Simulation summary

Ca1 Ni2 P1 Si1 (I4mm, tetragonal) was studied in r²SCAN, where its modulus of rigidity equals 72.6 GPa, its E equals 182 GPa, its Poisson ratio (ν) equals 0.25, its volumetric mass density equals 4.94 g/cm^3, its inverse volume compressibility equals 122 GPa and its universal anisotropic index equals 0.28.
Within HSE06, Br6 Cd1 Rb1 V1 (C2, monoclinic) is found to have a computed minimum direct band gap of 2.79 eV.
Pb1 S6 Ta3 (P63/mcm, hexagonal) was studied in r2SCAN+rVV10, where its net magnetic moment μ equals 0.00 μ_B/atom.
Mo1 O6 Ta1 V2 (R3, rhombohedral) was studied in r²SCAN, where its average molybdenum spin moment with its induced spin polarisation included equals 2.39 μB.
the (201) F1 O1 Y1 surface (Pnma, orthorhombic) (OF termination above O) was studied in r²SCAN, where its surface energy equals 0.82 J/m2.
Ge1 Te8 V4 (F-43m, cubic) was studied in r²SCAN, where its net magnetic moment μ equals 0.58 μ_B/atom.
Within HSE06, Mo1 Se2 (P-6m2, hexagonal) is found to have a computed band gap Eg of 1.41 eV. In experiments on Mo1 Se2 (P-6m2), the optical gap is 1.55 eV (film, 1 layer, photoluminescence peak).
Al4 Cd1 P4 Se1 (R3m, rhombohedral) was studied in HSE12, where its computed direct band gap equals 3.421 eV.
Within r²SCAN, Ti10MnSb5 (I422) is found to have a B0 of 119 GPa.
a-HfSiOxNy (Hf:Si = 71:29, O:N = 57:43) was studied in r2SCAN+rVV10 (remark: a learned potential made the glass), where its ε∞ equals 4.96 and its static dielectric constant ε0 equals 18.1.
Ge2 O8 Sr3 Zn1 (P-3m1, trigonal) was studied in HSE06, where its computed band gap Eg equals 5.15 eV.
S6 Sb2 Tl2 U1 (P-1, triclinic) was studied in r2SCAN+rVV10 shifted to the HSE06 gap, where its computed absorption onset energy minus bandgap equals 0.17 eV, its absorption threshold for vertical transitions at α = 10 μm⁻¹ equals 3.63 eV, its α at 589 nm (direct transitions only) equals 0.00 per μm and its ideal solar cell efficiency for a 0.5 μm thick absorber with direct absorption only equals 9.0 %.
Within r2SCAN+rVV10, 121Sb Mössbauer spectroscopy of Au1 La1 S1 Sb1 (R-3m, rhombohedral) is found to have an isomer shift (IS) at the Sb site relative to InSb of -0.48 mm/s, an electric quadrupole interaction parameter eQV_zz for antimony of -7.70 mm/s, a Sb-site Vzz of 17.6 ×10²¹ V/m² and a ηQ(Sb) of 0.00.
Nb5 Ni4 P4 (I4/m, tetragonal) was studied in r²SCAN, where its unscreened Drude plasma frequency ħω_p equals 2.41 eV, its smallest principal value of unscreened ħω_p equals 2.31 eV, its energy of the lowest-lying plasmon equals 22.06 eV, its solar absorptance αs (opaque) equals 44 %, its daylight transmission at 10 nm thickness equals 21 % and its spectral width of the hyperbolic regime equals 0.00 eV.
Within r2SCAN+rVV10, TlCu2ICl2 (P21/m) is found to have a convex hull distance ΔE_hull of 0.0 meV/atom, a cohesive energy of 3.14 eV/atom, a volumetric mass density of 5.98 g/cm^3 and a spin-orbit-corrected formation energy per atom of -0.656 eV/atom.
Be1 Br5 K1 Pb1 (C2/c, monoclinic) was studied in r2SCAN+rVV10, where its mean Bader basin volume V_Bader of K equals 23.5 Å3, its mean Bader basin volume V_Bader of Pb equals 25.4 Å3, its mean Bader basin volume V_Bader of Be equals 2.2 Å3 and its mean Bader basin volume V_Bader of Br equals 41.7 Å3.